First-principles data

SrAgCuSe2 (space group C2/m) was studied in r²SCAN, where its V/N equals 23 Å³/atom.

Within r²SCAN, Sc2MoGaC2 (space group P63/mmc, hexagonal) is found to have a B0 of 143 GPa.

Within r2SCAN+rVV10, Ba2GeSbAs (space group P21/m, monoclinic) is found to have a number of electrons in occupied 5p states per Ba atom of 6.0, a normalized first moment of the occupied Ba 5p projected density of states about EF of -13.73 eV, a number of electrons in occupied 4s states per Ge atom of 1.6, a normalized first moment of the occupied Ge 4s projected density of states about EF of -8.44 eV, a number of electrons in occupied 4p states per Ge atom of 2.9 and a number of electrons in occupied 5s states per Sb atom of 1.7.

Within r²SCAN, Sc5MgZr2 (space group P-1, triclinic) is found to have a heat of formation of 0.1 eV per atom.

Within r2SCAN+rVV10, Fm-3m GdSb(100) on Fm-3m MgSe(100) (remark: this method failed a lab check: work of separation) is found to have a separation work of 0.41 J/m2.

Sb2Se2Te (space group R-3m, rhombohedral) was studied in r2SCAN+D4, where its theoretical largest gap near EF equals 0.492 eV and its theoretical electronic gap between occupied and empty levels equals 0.492 eV.

In experiments on Ho (P63/mmc), a = 3.578, c = 5.626 Å (hcp). hcp Ho (space group P63/mmc, hexagonal) was studied in HSE06+D3, where its lattice parameter a equals 3.522 Å and its lattice parameter c equals 5.627 Å.

Cu5Al (space group Cmmm) was studied in DFT-LDA, where its density of states N(E) averaged over approximately EF ± 0.2 eV equals 0.294 states/eV per atom.

Within r²SCAN, Li2Ti2CoIrSi2 (space group P-4m2) is found to have a bulk/shear modulus ratio of 1.60, a longitudinal acoustic velocity of 6.72 km/s, a S-wave velocity VS of 3.92 km/s, an average speed of sound of 4.35 km/s, a Debye temperature (ΘD) of 560 K and a κL,min of 1.5 W/m-K.

Si(111) covered by Er3Si5, with segregated Cl was studied in r2SCAN with HSE06 band edges (remark: this method failed its lab check; 4f levels left out), where its n-type Schottky barrier height equals 0.39 eV and its p-type Schottky barrier height equals 0.73 eV.

LiNi2O4 (space group Imma, orthorhombic) was studied in HSE, where its maximum absolute local magnetic moment on Ni (atomic-sphere integration) equals 0.86 μB.

Within r²SCAN, LaFeSn2 (space group P-1) is found to have a number of electrons in occupied 5s states per Sn atom of 1.4, a normalized first moment of the occupied Sn 5s projected density of states about EF of -7.76 eV, a number of electrons in occupied 5p states per Sn atom of 2.9 and a normalized first moment of the occupied Sn 5p projected density of states about EF of -2.78 eV.

A (0001) slab of YbRu3B2 (space group P6/mmm, hexagonal) (terminated by half a layer of YbB2, with 3 Ru beneath) was studied in r²SCAN, where its azimuthally averaged tensile surface stress equals -0.6 N/m.

Within r2SCAN + spin-orbit coupling, hole carriers in BaAuGa (space group P213, cubic) (remark: The undoped crystal's own electrons and holes change the coefficient by 10 μV/K or more up to 10²¹ per cm³ at 300 K, up to 10²¹ at 600 K and up to 10²¹ at 900 K, and the second set's often at heavier doping and lower temperature too. Those values hang on the overlap, and on giving electrons and holes the same relaxation time. r2SCAN can close a real gap. HSE06 gives these bands no gap) is found to have a Seebeck coefficient S at T = 300 K and doping concentration 1e+18 cm⁻³ of 13 uV/K, a Seebeck coefficient S at T = 300 K and doping concentration 1e+19 cm⁻³ of 13 uV/K, a Seebeck coefficient S at T = 300 K and doping concentration 1e+20 cm⁻³ of 13 uV/K and a Seebeck coefficient S at T = 300 K and doping concentration 1e+21 cm⁻³ of 18 uV/K.

Fddd TiGe2(111) on P-4m2 AlInAs2(100) [zincblende (110)] was studied in r2SCAN+rVV10, where its shortest interatomic distance across the interface equals 2.41 Å and its interface dipole (ID) equals -0.07 eV.

Within r²SCAN, Mn4RhS8 (space group C2/m, monoclinic) is found to have a mass per unit volume of 4.22 g/cm3, a ΔE vs. competing phases of 44 meV per atom and a cohesive energy per atom of 4.03 eV per atom.

C15H13NO4 (space group P-1) was studied in r2SCAN+rVV10, where its Bader partial charge averaged over C sites equals 0.18 e, its Bader partial charge averaged over H sites equals 0.27 e, its Bader partial charge averaged over O sites equals -1.23 e and its Bader partial charge averaged over N sites equals -1.35 e.

CoNi3Ge2 (space group P4mm, tetragonal) was studied in DFT-LDA, where its density of states N(E) averaged over approximately EF ± 0.4 eV equals 0.798 states/eV per atom.

Within r2SCAN+rVV10, FrYbMnSe3 (space group Cmcm, orthorhombic) is found to have a transport spin polarization Pt of 100 %.

Within r2SCAN with HSE06 band edges, the Ga_Si defect in NaSi (space group C2/c, monoclinic) (8f site at (0.06, 0.2, 0.69)) is found to have a zero-phonon transition energy for electron capture by the q = 0 defect of 0.99 eV, a lattice relaxation energy for electron capture by the 0 charge state of 0.39 eV, a mean phonon energy ħω for electron capture at q = 0 of 23 meV, a lower-bound Huang-Rhys factor for capture of an electron by the defect with charge 0 of 17.0, a classical CC-diagram barrier to nonradiative electron trapping by a defect of charge 0 of 0.23 eV and a vertical emission energy for radiative electron capture by the 0 state of 0.60 eV.

Ba3Bi (space group P21/m, monoclinic) was studied in r2SCAN+rVV10, where its EFG Vzz (Bi) equals -22.3 ×10²¹ V/m², its asymmetry parameter of the electric field gradient at Bi equals 0.70, its Bi quadrupolar coupling constant CQ (absolute value) equals 228 MHz and its position of the highest-frequency peak in the bismuth NQR spectrum equals 36.4 MHz.

Within r²SCAN, Ag3In (space group Pmm2, orthorhombic) is found to have a Drude plasma frequency of 7.72 eV, a Fermi-surface rms average of vF of 12.5 ×10⁵ m/s, a resistivity–mean free path product (ρλ) of 10.9 ×10⁻¹⁶ Ω m², a smallest intraband plasma frequency of 7.20 eV, a largest intraband plasma frequency of 7.98 eV and a resistivity–mean free path product along the best axis of 10.3 ×10⁻¹⁶ Ω m².

VCl2F2 (space group P2/c, monoclinic) was studied in r2SCAN+U+rVV10, where its ΔE_hull equals 33 meV per atom and its mass per unit volume equals 2.80 g/cm3.

Within MACE-MPA-0 (machine-learned potential), Ti3ZnAl2 (space group P4/mmm, tetragonal) is found to have a V/N of 16 Å³/atom.

CsIn2NpCl6 (space group R3, rhombohedral) was studied in r2SCAN+U, where its magnitude of the spin contribution to the neptunium magnetic moment in the presence of SOC equals 3.56 μB and its net μ_spin (SOC) equals 3.88 μB per formula unit.

Measurements on MnGa4 (Im-3m) find an ordered moment of 0.8 μB (cubic PtHg4 type, for Mn, 1.5 K, neutron powder diffraction). MnGa4 (space group Im-3m) was studied in revPBE+D3, where its spin moment of manganese equals 1.12 μB.

The (11-1) surface of Er2Ru2Sn (space group C2/c) was studied in r²SCAN (remark: on (11−1), next to Er and Ru), where its dissociation barrier of adsorbed N2 (r2SCAN) equals 1.00 eV, its ETS(N2 dissociation, r²SCAN) equals -0.78 eV and its adsorption energy ΔE_ads of N2 dissociated into neighboring fragments, calculated with r2SCAN equals -2.10 eV.

a half-Heusler YNiSb(100)/orthorhombic BaTiO3(100) junction was studied in r2SCAN+rVV10 with HSE06 band edges, where its valence band lineup (YNiSb measured from BaTiO3) equals 3.42 eV and its conduction band lineup (YNiSb measured from BaTiO3) equals 0.30 eV.

In4SnBi (space group Pmma, orthorhombic) was studied in r²SCAN, where its ρ × λ (worst axis) equals 18.3 ×10⁻¹⁶ Ω m².

Within r2SCAN with hybrid band edges, the Si0.8Y0.2O1.63N0.18/GaN heterojunction (remark: a learned potential made the glass) is found to have a valence band lineup (GaN measured from Si0.8Y0.2O1.63N0.18) of 1.217 eV.

FeCoGa2 (space group I4/mmm, tetragonal) was studied in r²SCAN, where its EFG Vzz (Fe) equals -1.73 ×10²¹ V/m², its asymmetry parameter of the electric field gradient at Fe equals 0.00, its EFG Vzz (Co) equals 4.89 ×10²¹ V/m², its asymmetry parameter of the electric field gradient at Co equals 0.00, its Co quadrupolar coupling constant CQ (absolute value) equals 49.6 MHz and its position of the highest-frequency peak in the cobalt NQR spectrum equals 10.6 MHz.

La3AgN3 (space group P4/mmm, tetragonal) was studied in r²SCAN, where its Ag 4d partial density of states at the Fermi level per eV per Ag atom equals 0.032, its La 5d partial density of states at the Fermi level per eV per La atom equals 0.43, its La 4f partial density of states at the Fermi level per eV per La atom equals 0.050 and its N 2p partial density of states at the Fermi level per eV per N atom equals 0.057.